Calculated properties

Within r2SCANh, tetragonal Ca15Ge16MgN32 (space group I-4) is found to have a cell volume per atom of 13 Å3/atom.

Within r2SCAN, Cr3CN2 (space group P4/mmm) is found to have a cell volume per atom of 10 Å3/atom.

orthorhombic CaCrNiO9P2 (space group Pnma) was studied in r2SCAN+U, where its cell volume per atom equals 12 Å3/atom.

Co2TaSi3 (space group P-4m2) was studied in r2SCAN, where its cell volume per atom equals 14 Å3/atom.

Within r2SCAN+D3(BJ), monoclinic NS3Zn (space group C2/m) is found to have a cell volume per atom of 17 Å3/atom.

Within r2SCAN, hexagonal Al2AuCuO4 (space group P-6m2) is found to have a cell volume per atom of 11 Å3/atom.

Within SevenNet-0 (machine-learned potential), tetragonal NiSiY (space group I4_1md) is found to have a cell volume per atom of 18 Å3/atom.

orthorhombic Bi8InSr4 (space group Pmm2) was studied in r2SCAN+rVV10, where its cell volume per atom equals 34 Å3/atom.

Within SevenNet-0 (machine-learned potential), TiSi2C3 (space group Imm2) is found to have a cell volume per atom of 11 Å3/atom.

BaAl4As2O12 (space group I4/m) was studied in r2SCAN, where its cell volume per atom equals 10 Å3/atom.

Within PBEsol, rhombohedral potassium niobium oxide (+1.6% (11-20) biaxial strain) is found to have a cell volume per atom of 13 Å3/atom. In experiments on unstrained KNbO3 (P4mm), the volume is 12.98 Å³/atom (diffraction).

monoclinic As3InSe6 (space group P2_1/m) was studied in r2SCAN+rVV10, where its cell volume per atom equals 25 Å3/atom.

orthorhombic BNiTa (space group Cmcm) was studied in PBEsol, where its cell volume per atom equals 11 Å3/atom.

cubic F6MoV (space group Fm-3m) was studied in r2SCAN+U, where its cell volume per atom equals 16 Å3/atom.

Within B3LYP, trigonal N3S2SeTa3 (space group P-31m) is found to have a cell volume per atom of 26 Å3/atom.

monoclinic Cd2O8Sn3 (space group C2/m) was studied in r2SCAN-L, where its cell volume per atom equals 14 Å3/atom.